Simulation summary

r2SCAN gives Y2MnRuSi2 (space group P-4m2) a field gradient Vzz (Ru) of -1.96 ×10²¹ V/m², a field gradient's asymmetry (Ru) of 0.00, a quadrupole coupling size (Ru) of 21.8 MHz, a highest NQR line (Ru) of 6.55 MHz, a field gradient Vzz (Si) of 0.23 ×10²¹ V/m² and a field gradient's asymmetry (Si) of 0.46.
r2SCAN+rVV10 predicts that Ba2PbB2S6 (space group C2/m) has a field gradient Vzz (Ba) of 4.69 ×10²¹ V/m², a field gradient's asymmetry (Ba) of 0.01, a quadrupole coupling size (Ba) of 26.8 MHz, a highest NQR line (Ba) of 13.4 MHz, a field gradient Vzz (Pb) of 27.5 ×10²¹ V/m² and a field gradient's asymmetry (Pb) of 0.39.
r2SCAN+rVV10 predicts that BaBAsS4 (space group Pnma) has a field gradient Vzz (Ba) of -0.86 ×10²¹ V/m², a field gradient's asymmetry (Ba) of 0.21, a quadrupole coupling size (Ba) of 4.93 MHz, a highest NQR line (Ba) of 2.48 MHz, a field gradient Vzz (B) of 2.39 ×10²¹ V/m² and a field gradient's asymmetry (B) of 0.21.
r2SCAN+rVV10 predicts that GaH4Br (space group P1) has a field gradient Vzz (Ga) of 6.00 ×10²¹ V/m², a field gradient's asymmetry (Ga) of 0.55, a quadrupole coupling size (Ga) of 24.8 MHz, a highest NQR line (Ga) of 13.0 MHz, a field gradient Vzz (Br) of -8.94 ×10²¹ V/m² and a field gradient's asymmetry (Br) of 0.12.
As measured, ZnO (P63mc) has a quadrupole coupling of 2.406 MHz (for Zn, for ⁶⁷Zn, at 296 K, by nuclear magnetic resonance, on a single crystal). r2SCAN predicts that zinc(II) oxide (space group I4/m) has a field gradient Vzz (Zn) of 6.88 ×10²¹ V/m², a field gradient's asymmetry (Zn) of 0.83, a quadrupole coupling size (Zn) of 20.3 MHz, a highest NQR line (Zn) of 5.52 MHz, a field gradient Vzz (O) of 2.43 ×10²¹ V/m² and a field gradient's asymmetry (O) of 0.67.
r2SCAN predicts that Ni2Pd4P3 (space group Amm2) has a field gradient Vzz (Ni) of -1.22 ×10²¹ V/m², a field gradient's asymmetry (Ni) of 0.19, a quadrupole coupling size (Ni) of 4.78 MHz and a highest NQR line (Ni) of 2.41 MHz.
r2SCAN gives FeNi2RhN (space group P4/mmm) a field gradient Vzz (Rh) of 0.21 ×10²¹ V/m², a field gradient's asymmetry (Rh) of 0.00, a field gradient Vzz (N) of -0.44 ×10²¹ V/m², a field gradient's asymmetry (N) of 0.00, a quadrupole coupling size (N) of 0.219 MHz and a highest NQR line (N) of 0.164 MHz.
r2SCAN predicts that ScPt2Zn2Ga2 (space group R-3m) has a field gradient Vzz (Sc) of -0.11 ×10²¹ V/m², a field gradient's asymmetry (Sc) of 0.00, a quadrupole coupling size (Sc) of 0.576 MHz, a highest NQR line (Sc) of 0.123 MHz, a field gradient Vzz (Zn) of 6.79 ×10²¹ V/m² and a field gradient's asymmetry (Zn) of 0.00.